| formula | space group | functional | result | measured |
|---|---|---|---|---|
| Cu4Au2Ga | No. 65 | r²SCAN | electric field gradient Vzz at Ga -5.63 ×10²¹ V/m²; asymmetry parameter of the electric field gradient at Ga 0.04; magnitude of the Ga quadrupole coupling constant 23.3 MHz; maximum gallium nuclear quadrupole resonance (NQR) frequency 11.6 MHz | - |
| Ti3In2Ga | No. 65 | r²SCAN | electric field gradient Vzz at In -14.0 ×10²¹ V/m²; asymmetry parameter of the electric field gradient at In 0.09; magnitude of the In quadrupole coupling constant 262 MHz; maximum indium nuclear quadrupole resonance (NQR) frequency 43.7 MHz; electric field gradient Vzz at Ga -7.73 ×10²¹ V/m²; asymmetry parameter of the electric field gradient at Ga 0.09 | - |
| V4SnGeC2 | P-6m2 | r²SCAN | electric field gradient Vzz at C 0.13 ×10²¹ V/m²; asymmetry parameter of the electric field gradient at C 0.00 | - |
| Tl3La2NdTe6 | No. 12 | r2SCAN+rVV10 | electric field gradient Vzz at La 0.81 ×10²¹ V/m²; asymmetry parameter of the electric field gradient at La 0.20; magnitude of the La quadrupole coupling constant 4.03 MHz; maximum lanthanum nuclear quadrupole resonance (NQR) frequency 0.861 MHz | - |
| BaTiO3 | No. 11 | r²SCAN | electric field gradient Vzz at Ba -14.4 ×10²¹ V/m²; asymmetry parameter of the electric field gradient at Ba 0.25; magnitude of the Ba quadrupole coupling constant 82.4 MHz; maximum barium nuclear quadrupole resonance (NQR) frequency 41.6 MHz; electric field gradient Vzz at Ti 3.14 ×10²¹ V/m²; asymmetry parameter of the electric field gradient at Ti 0.44 | BaTiO3 (P4mm): quadrupole coupling 2.8 MHz (for Ba, for ¹³⁷Ba, at room temperature) |
| spinel Lu2CdSe4 | - | r2SCAN+rVV10 | electric field gradient Vzz at Lu 0.57 ×10²¹ V/m²; asymmetry parameter of the electric field gradient at Lu 0.00; magnitude of the Lu quadrupole coupling constant 48.5 MHz; maximum lutetium nuclear quadrupole resonance (NQR) frequency 10.4 MHz; electric field gradient Vzz at Cd 0.00 ×10²¹ V/m²; electric field gradient Vzz at Se 11.9 ×10²¹ V/m² | - |
| benitoite-type BaSi4O9 | - | r²SCAN | electric field gradient Vzz at Ba 17.0 ×10²¹ V/m²; asymmetry parameter of the electric field gradient at Ba 0.00; magnitude of the Ba quadrupole coupling constant 96.8 MHz; maximum barium nuclear quadrupole resonance (NQR) frequency 48.4 MHz | - |
| CoZn | No. 51 | r²SCAN | electric field gradient Vzz at Co -3.97 ×10²¹ V/m²; asymmetry parameter of the electric field gradient at Co 0.91; magnitude of the Co quadrupole coupling constant 40.3 MHz; maximum cobalt nuclear quadrupole resonance (NQR) frequency 7.87 MHz; electric field gradient Vzz at Zn -2.13 ×10²¹ V/m²; asymmetry parameter of the electric field gradient at Zn 0.90 | - |